Simulation summary

ilmenite magnesium titanate / DD-r2SCANH / DD-r2SCANH minimum direct gap minus fundamental gap: 0.02 eV
RbNaSb2S4 (P2/c) / r2SCAN+rVV10 / crystallographic density Dx: 3.64 g/cm3 / E_coh: 3.29 eV per atom
Y2Au4InSn (R-3m) / DFT-r2SCAN / E_f: -0.74 eV per atom
BaAlGeH (P3m1), at 2 gigapascals / PET-MAD-S 1.6 (machine-learned potential) / lowest optical phonon frequency at Γ (imaginary shown as negative): 118.7 cm^-1
FeRhIr4 (Pmmm) / DFT-r2SCAN / rms electron velocity at the Fermi level: 4.52 10⁵ m/s
Fr2CeI4Br2 (I4/mmm) / the RPA on the volume (on PBEsol's orbitals) / RPA atomic volume: 44.50 Å3/atom
RbCa(CO3)F (rubidium calcium carbonate fluoride) (P-6m2) / DFT-r2SCAN / volume per atom: 15.0 Å3/atom; vs measured: RbCa(CO3)F (P-62m): volume 15.51 Å³/atom (293 K, diffraction)
LiInSi (F-43m) / DFT-PBEsol / polycrystalline longitudinal elastic wave velocity vl: 5.206 km s⁻¹ / transverse elastic wave velocity in the polycrystal: 3.233 km s⁻¹ / Debye temperature derived from elastic moduli: 392.0 K
luzonite-type InGa3P4 / PET-OMAD-S (machine-learned potential) / Hill-averaged shear modulus GH: 38.88 GPa / Young's modulus E in the Hill approximation: 99.42 GPa / highest Gamma-point phonon wavenumber of the calculated cell: 346.9 cm^-1 / excess enthalpy over a mechanical mixture of F-43m InP and F-43m GaP: 18.98 meV atom⁻¹ / Poisson's ratio νH in the Hill approximation: 0.278 / HV (empirical estimate): 5.872 GPa
Cd5S2SeTe2 (Cm), neutral Li interstitial, 30-atom cell / DFT-r2SCAN / largest displacement of a host atom: 0.186 Å
CsBrCl4 (P21/c) / r2SCAN+rVV10 / E_f: -0.91 eV per atom
Pt2GeSi (P4/mmm), lattice fixed to that of Ru2GeSi / DFT-r2SCAN / lowest optical phonon frequency at Γ (imaginary shown as negative): 83.55 cm^-1 / basal-plane ρe-ph at 300 K: 11.98 μΩ cm / e-ph resistivity at 300 K (I ∥ c): 12.69 μΩ cm / dimensionless electron–phonon coupling λel-ph: 0.630 / mean free path le of conduction electrons at 300 K: 8.233 nm
Cd5SSe4 (R3m) / Stillinger-Weber (force field) / Hill-averaged shear modulus GH: 32.99 GPa / Young's modulus E in the Hill approximation: 82.49 GPa / single-crystal elastic constant C11: 101.7 GPa / single-crystal elastic constant C12: 33.41 GPa / single-crystal elastic constant C13: 29.87 GPa / single-crystal elastic constant C33: 105.3 GPa
Fe2NiSi6 (Cmmm) / DFT-PBE / computed Eg: 0.00 eV
galena (lead sulfide) (Fm-3m), (001) biaxial strain, ε = +3% / DFT-PBEsol / lowest optical phonon frequency at Γ (imaginary shown as negative): -49.03 cm^-1
PbC4O4 (lead squarate) (I4/mcm) / r2SCAN+rVV10 (remark: without LO-TO splitting) / top zone-centre optical mode: 1809 cm^-1
TiCoBi (F-43m) / DFT (LDA) / lowest optical phonon frequency at Γ (imaginary shown as negative): 211.5 cm^-1
Rb2HgPdF6 (Fm-3m) / DFT-r2SCAN / E_f: -2.14 eV per atom
Li3PdH3 (P4/nmm) / DFT-r2SCAN / E_f: -0.46 eV per atom
CaAuP (P63/mmc) / HSE06 with spin-orbit coupling / Eg(HSE06) − Eg(HSE06+SOC): 0.00 eV
HfNbGe2 (P4/mmm) / PW91 / DOS near EF (about ±0.2 eV): 0.604 states/eV per atom / average electron speed at the Fermi level: 4.010 10⁵ m/s
Li2PdAg2 (P4/mmm) / DFT-r2SCAN / E_f: -0.24 eV per atom
Ag2CuTaSe4 (P-42m) / DFT-r2SCAN / crystallographic density Dx: 5.87 g/cm3 / formation energy ΔEcp relative to the most competing phases: -8 meV atom⁻¹ / E_coh: 4.00 eV per atom
NiSbS (nickel antimony sulfide) (P213) / DFT-r2SCAN / E_f: -0.35 eV per atom
huntite-type neodymium ferroborate / r2SCAN+U (remark: 4f moments left out) / magnetization M: 0.00 μB/atom
SrCaTe2 (P4/mmm) / DFT-PBEsol / transverse elastic wave velocity in the polycrystal: 2.228 km s⁻¹ / Debye temperature derived from elastic moduli: 227.8 K
YTe (yttrium monotelluride) (P-6m2) / DFT-PBEsol / lowest optical phonon frequency at Γ (imaginary shown as negative): 161.3 cm^-1 / basal-plane ρe-ph at 300 K: 52.86 μΩ cm / e-ph resistivity at 300 K (I ∥ c): 63.21 μΩ cm / dimensionless electron–phonon coupling λel-ph: 0.564 / mean free path le of conduction electrons at 300 K: 2.695 nm
YRhIn (P-62m) / DFT-r2SCAN / computed Eg: 0.00 eV
CuHgSi3As5 (P1) / DFT-r2SCAN / volume per atom: 21.9 Å3/atom
B2SeS (P3m1) / DFT-r2SCAN / crystallographic density Dx: 3.43 g/cm3 / E_coh: 4.78 eV per atom
LiNbO3-type lithium tantalate / DFT-HSE06 / computed minimum vertical gap between the valence and conduction bands: 5.45 eV; vs measured: smallest direct gap 4.9 eV (298 K)
ZrCrP (I4/mmm) / DFT-r2SCAN / E_f: -0.98 eV per atom